crystal, symmetry, case, lab value, method, remark, calculated band gap [eV]
tetragonal TiRhAl2, I4/mmm, at 4.5 GPa, -, PBEsol, -, 0.00
monoclinic C6O2F4, P21/c, -, -, HSE06, -, 2.78
rhombohedral NaCeMnWO6, R3m, -, -, r²SCAN+U, -, 1.38
triclinic Li4Co3MnO8, P-1, -, -, HSE06, -, 2.82
tetragonal Sc2Au2Al, P4/mbm, -, -, r2SCAN, -, 0.00
trigonal RbGaSiO4, P31c, -, -, HSE06, -, 5.88
trigonal RbK2TbV2O8, P-3m1, -, -, HSE06, 4f levels left out, 4.98
monoclinic SrAl2O4, -, -, band gap 6.5 eV, HSE06, -, 5.95
orthorhombic AlS, Pnnm, -, -, HSE06, -, 2.58
TbPaGe2O8, I-4m2, -, -, r2SCAN, 4f levels left out, 3.55
c-BP, -, -, "band gap 2.0 eV (adamantine, 300 K)", BLYP, -, 1.55
rhombohedral Ti4VS8, R-3m, -, -, r2SCAN, -, 0.00